First-principles data

formula; space group; system; functional; remark; result; experiment
MgGe2O5; C2/c; (110) surface, ending in O over MgGeO, from the bulk band edges; hybrid DFT (HSE06); -; conduction band minimum below the vacuum level 4.04 eV; -
Zr5SnP2; I4/mcm; -; DFT (r2SCAN); -; "V_zz(Sn) 2.92 ×10²¹ V/m²; EFG asymmetry (Sn) 0.00; V_zz(P) 2.29 ×10²¹ V/m²; EFG asymmetry (P) 0.10"; -
film of Mg2Si(111) on BeTe(110); -; -; r2SCAN+rVV10 with HSE06 band edges; -; "hole barrier from Mg2Si into BeTe 1.10 eV; electron barrier from BeTe into Mg2Si -0.74 eV"; -
rutile TiO2; P42/mnm; vacancy of O next to a vacancy of O; hybrid DFT (HSE06); "sensitive to the host's soft mode; v_O–v_O(+4) may not be converged; shallow levels aren't counted"; maximum stable charge 4 e; -
LiCuUTe3; P21/m; -; r2SCAN+rVV10; -; "V_zz(Li) -0.02 ×10²¹ V/m²; V_zz(Cu) 0.75 ×10²¹ V/m²; EFG asymmetry (Cu) 0.44; unsigned quadrupole coupling constant (QCC) of Cu 3.98 MHz; max. NQR freq. (Cu) 2.05 MHz"; -
C4H4O5N; P-1; -; hybrid DFT (HSE06); -; "theoretical lowest direct bandgap 4.10 eV; theoretical SOC-corrected band gap 4.08 eV"; -
cubic Laves phase NaPt2; -; -; DFT (r2SCAN); -; "current spin polarization (I_maj − I_min)/(I_maj + I_min) 0.00 %; ħω_p (minimum over directions) 5.59 eV; largest principal value of the plasma frequency tensor 5.59 eV; ρλ product 13.0 10⁻¹⁶ Ω m²; ρ_0λ along the optimal transport axis 13.0 10⁻¹⁶ Ω m²; worst-axis ρλ product 13.0 10⁻¹⁶ Ω m²"; -
LaRuRh2B; P4/mmm; -; DFT (r2SCAN); -; "La 5d PDOS per atom integrated over occupied states 2.2; lanthanum 5d band centre (filled states only, Fermi level at zero) -2.51 eV; La 4f PDOS per atom integrated over occupied states 0.3; lanthanum 4f band centre (filled states only, Fermi level at zero) -1.71 eV; Ru 4d PDOS per atom integrated over occupied states 7.3; ruthenium 4d band centre (filled states only, Fermi level at zero) -1.82 eV"; -
Zn5S2Se3; Imm2; -1.2% uniaxial strain along [010]; DFT (r2SCAN); -; "strain energy per atom 0.863 meV/atom; uniaxial stress (tension positive) -1.082 GPa"; -
monoclinic Bi3FeMo2O12; -; -; DFT (LDA); -; formation energy from the elements -1.86 eV atom⁻¹; -
C10H5F3N4S; P-1; -; r2SCAN+rVV10; -; "stiffness coefficient c11 28.1 GPa; stiffness coefficient c12 10.2 GPa; stiffness coefficient c13 10.1 GPa; stiffness coefficient c22 18.4 GPa; stiffness coefficient c23 2.8 GPa; stiffness coefficient c33 49.7 GPa"; -
Y2Pd4Al5; Fmmm; -; DFT (r2SCAN); -; "V_zz(Y) 10.2 ×10²¹ V/m²; EFG asymmetry (Y) 0.05; V_zz(Pd) -2.79 ×10²¹ V/m²; EFG asymmetry (Pd) 0.93; unsigned quadrupole coupling constant (QCC) of Pd 44.5 MHz; max. NQR freq. (Pd) 11.9 MHz"; -
Ta2Mo2C3; C2/m; Mn at infinite dilution; DFT (PBEsol); -; "enthalpy of solution of Mn 0.44 eV; Mn dissolution enthalpy under solute-saturated conditions 0.56 eV; V(cell with one Mn solute) − V(pristine cell) -2.0 Å3"; -
Li2TaNbO6; Imm2; -; DFT (r2SCAN); -; hole effective mass (harmonic mean over directions) 1.644 m0; -
beta-VO(PO4); Pnma; -; DFT (r2SCAN); -; volume 11.9 Å³/atom; volume = 11.87 Å³/atom (diffraction)
KNa2VO4; I-42m; -; DD-PBE0; -; theoretical E_g 7.71 eV; -
Na4Np3PuTe8; R-3m; -; hybrid DFT (HSE06); -; theoretical E_g 1.26 eV; -
AmZr2F12; C2/m; -; DFT (r2SCAN); -; formation energy from the elements -3.85 eV atom⁻¹; -
C6H16Br2GeP2; C2/c; -; r2SCAN+rVV10; -; "Ge 4s PDOS per atom integrated over occupied states 1.8; VBM-referenced center of mass of the occupied Ge 4s partial DOS -5.84 eV; Ge 4p PDOS per atom integrated over occupied states 2.2; C 2p PDOS per atom integrated over occupied states 3.5; P 3p PDOS per atom integrated over occupied states 2.8; H 1s PDOS per atom integrated over occupied states 0.6"; -
CuGeB6; Cmce; -; DFT (r2SCAN); -; magnetic moment per atom 0.00 μ_B/atom; -
MoNi3; P6_3/mmc; W_Mo defect, sublattice concentration 1/6; optPBE-vdW; -; density of states within about 0.4 eV of the Fermi energy 1.066 states/eV per atom; -
RbCdSbI6; P312; Sb-121 Moessbauer spectrometry; r2SCAN+rVV10; -; "isomer shift (IS) at the Sb site relative to InSb -8.61 mm/s; e²qQ for Sb 0.13 mm/s; V_zz(Sb) -0.31 ×10²¹ V/m²; EFG asymmetry (Sb) 0.00"; -
Ba4Ag6F19; I23; -; DFT (r2SCAN); -; "Drude plasma energy ħΩ_p 0.43 eV; square root of the mean-square Fermi velocity 0.72 ×10⁵ m/s; product of resistivity and mean free path 206 ×10⁻¹⁶ Ω m²; degree of spin polarization of the current -100 %"; -
Nb5Mn4Ru(1 1 0) surface; P4/mmm; 4.3 Å thick layer; hybrid DFT (HSE06); -; magnetic moment per atom 0.65 μ_B/atom; -